{"formula": "2H-vanadium(IV) selenide (VSe2)", "case": "2D sheet, 3L", "xc": "PBEsol+DMFT", "γ [mJ/(mol K²)]": 16.548}
{"formula": "Fe2B3", "sg": "Cmcm, no. 63", "xc": "PBEsol+DMFT", "γ [mJ/(mol K²)]": 34.335}
{"formula": "ordered Mo2Si0.5Ge0.5", "sg": "Pmc2_1, no. 26", "xc": "PBEsol+DMFT", "γ [mJ/(mol K²)]": 7.530}
{"formula": "ordered NiTe0.25S0.75", "sg": "Pm, no. 6", "case": "uniaxially strained by +0.75% along [100]", "xc": "PBEsol+DMFT", "γ [mJ/(mol K²)]": 4.458}
{"formula": "Co2NiCu2", "sg": "C2/m, no. 12", "case": "uniaxially strained by -1% along [010]", "xc": "PBEsol+DMFT", "γ [mJ/(mol K²)]": 81.90}
{"formula": "MnFeAl", "sg": "P4/nmm, no. 129", "xc": "PBEsol+DMFT", "γ [mJ/(mol K²)]": 26.355}
{"formula": "HfNb4N5", "sg": "I4/m, no. 87", "xc": "PBEsol+DMFT", "γ [mJ/(mol K²)]": 7.86}
{"formula": "YCoIn5", "sg": "P4/mmm, no. 123", "xc": "PBEsol+DMFT", "γ [mJ/(mol K²)]": 6.531}
{"formula": "Co3Ga", "sg": "Pm-3m", "case": "-2% biaxial strain in the (001) plane", "xc": "PBEsol+DMFT", "γ [mJ/(mol K²)]": 45.08}
{"formula": "Ti6O", "sg": "P-31m", "case": "-1% uniaxial strain along [11-20]", "xc": "PBEsol+DMFT", "γ [mJ/(mol K²)]": 13.811}
{"formula": "Ni5AuAg2", "sg": "Fmm2, no. 42", "xc": "PBEsol+DMFT", "γ [mJ/(mol K²)]": 136.00}
{"formula": "CuRhAl2", "sg": "P4/mmm, no. 123", "xc": "PBEsol+DMFT", "γ [mJ/(mol K²)]": 3.156}
{"formula": "PbPdPt2O6", "sg": "Cmmm, no. 65", "xc": "PBEsol+DMFT", "γ [mJ/(mol K²)]": 7.67}
{"formula": "RhAu", "sg": "I4_1/amd, no. 141", "case": "constrained to the RhPt lattice", "xc": "PBEsol+DMFT", "γ [mJ/(mol K²)]": 11.844}
{"formula": "MoSi2-type Zr2Pd", "xc": "PBEsol+DMFT", "γ [mJ/(mol K²)]": 5.388}
{"formula": "NaBa2RuO6(110)", "sg": "Fm-3m, no. 225", "case": "t_film = 5.8 Å", "xc": "PBEsol+DMFT", "γ [mJ/(mol K²)]": 34.19}
{"formula": "ZrNbAl4", "sg": "F-43m", "xc": "PBEsol+DMFT", "γ [mJ/(mol K²)]": 5.322}
{"formula": "La2Ni2SiAs", "sg": "P-6m2, no. 187", "xc": "PBEsol+DMFT", "γ [mJ/(mol K²)]": 8.670}
{"formula": "nickel monosilicide (NiSi)", "sg": "Pmmn, no. 59", "case": "+3.38% shear, axes [001] and [010]", "xc": "PBEsol+DMFT", "γ [mJ/(mol K²)]": 1.378, "experiment": "unstrained NiSi (Pnma): Sommerfeld coefficient 1.73 mJ/(mol K²)"}
{"formula": "RuIr2Co", "sg": "P4/mmm", "xc": "PBEsol+DMFT", "γ [mJ/(mol K²)]": 17.772}
{"formula": "TiLi", "sg": "P4/nmm", "xc": "PBEsol+DMFT", "γ [mJ/(mol K²)]": 5.330}
{"formula": "V2Pb", "sg": "I4/mmm, no. 139", "xc": "PBEsol+DMFT", "γ [mJ/(mol K²)]": 7.389}
{"formula": "V2TiS4Se2", "sg": "P3m1, no. 156", "case": "constrained to the V2CrS4Se2 lattice", "xc": "PBEsol+DMFT", "γ [mJ/(mol K²)]": 27.477}
{"formula": "Ni3In", "sg": "P63/mmc", "case": "at 12 GPa", "xc": "PBEsol+DMFT", "γ [mJ/(mol K²)]": 24.028, "experiment": "Ni3In (P63/mmc): Sommerfeld coefficient 51.6 mJ/(mol K²) (with the phonons' share taken from Ni₃Sn, at a low temperature, from the heat capacity, on a sintered polycrystal)"}